r2SCAN run on HfNi4P2 (P42/mnm) finished: volume per atom = 11.9 Å3/atom
AM05 run on garnet-type Co3Al2Si3O12 finished: volume per atom = 9.3 Å3/atom [experimental value: volume 9.41 Å³/atom (diffraction)]
r2SCAN run on Mg3Ag7Zn2 (I4/mmm, #139) finished: volume per atom = 16.9 Å3/atom
Stillinger-Weber (force field) run on zinc-blende ZnS, -2% biaxial strain parallel to (111) finished: volume per atom = 19.4 Å3/atom [experimental value: unstrained ZnS (F-43m): volume 19.09 Å³/atom (diffraction)]
r²SCAN+rVV10 run on RbMg(NH)(NH2) (Pnma, #62) finished: volume per atom = 12.3 Å3/atom
r2SCAN run on Li3CuBr6 (R3, #146) finished: volume per atom = 22.9 Å3/atom
r²SCAN+rVV10 run on NbVO4F2 (P1) finished: volume per atom = 12.7 Å3/atom
PBEsol run on Cs2CaMgI2Br4 (I4/mmm, #139) finished: volume per atom = 35.9 Å3/atom
r2SCAN run on fergusonite LaNbO4 (C2/c, #15) finished: volume per atom = 14.0 Å3/atom [experimental value: volume 13.95 Å³/atom (diffraction)]
r²SCAN+rVV10 run on Rb2KBiBr6 (P21/c) finished: volume per atom = 37.2 Å3/atom
r²SCAN+rVV10 run on RbLiZn2O3 (P4_2/mnm, #136) finished: volume per atom = 12.8 Å3/atom [experimental value: volume 13.08 Å³/atom (diffraction)]
PET-OMAD-S (machine-learned potential) run on Ta2NbVO10 (Pm, #6) finished: volume per atom = 16.9 Å3/atom
r2SCAN run on CuGaRhSe4 (P4_122, #91) finished: volume per atom = 20.2 Å3/atom
PET-OMat-S (machine-learned potential) run on LaAgSb2 (P4/nmm, #129) finished: volume per atom = 26.8 Å3/atom
PBEsol run on C11b NbSi2 finished: volume per atom = 14.5 Å3/atom [experimental value: NbSi2 (P6222): volume 14.60 Å³/atom (diffraction)]
r2SCAN run on La2Al3 (Cmce, #64) finished: volume per atom = 25.7 Å3/atom
HISS run on AuNi2Zn (I-4m2, #119) finished: volume per atom = 12.8 Å3/atom
r2SCAN run on LiYb2IrO6 (P2_1/c, #14) finished: volume per atom = 11.0 Å3/atom
r²SCAN+U run on Mg8V5O16 (C2/m, #12) finished: volume per atom = 10.0 Å3/atom
r2SCAN run on Na2SrNpO4 (P2/m, #10) finished: volume per atom = 15.1 Å3/atom
r2SCAN run on RhPd2Zn5 (I4/mmm, #139) finished: volume per atom = 13.8 Å3/atom
r2SCAN run on CaYbAgSi3 (Fmmm) finished: volume per atom = 20.7 Å3/atom
r²SCAN+U run on Li4V5O10 (P1) finished: volume per atom = 9.4 Å3/atom
r2SCAN run on Ca2MgNi3As4 (P-4m2) finished: volume per atom = 17.4 Å3/atom
r2SCAN run on FrSr2AtO6 (R3, #146) finished: volume per atom = 19.2 Å3/atom
PBEsol run on chalcopyrite CdSiP2 finished: volume per atom = 20.9 Å3/atom
PBEsol run on Zr3TiPt4 (P1) finished: volume per atom = 18.0 Å3/atom
r²SCAN+D3(BJ) run on Sc2SnSe5 (P-1) finished: volume per atom = 25.6 Å3/atom
r2SCAN run on Mg2Zn3Si (R-3m, #166) finished: volume per atom = 16.3 Å3/atom
rev-vdW-DF2 run on Sb2Si3S9 (P6_3/m, #176), +2% biaxial strain parallel to (0001) finished: volume per atom = 26.1 Å3/atom
r2SCAN run on Sr2SnS4 (P2_1/m, #11) finished: volume per atom = 27.3 Å3/atom [experimental value: Sr2SnS4 (Ama2): volume 26.61 Å³/atom (diffraction)]
PBEsol run on AgAuLiPO4 (I-4) finished: volume per atom = 12.2 Å3/atom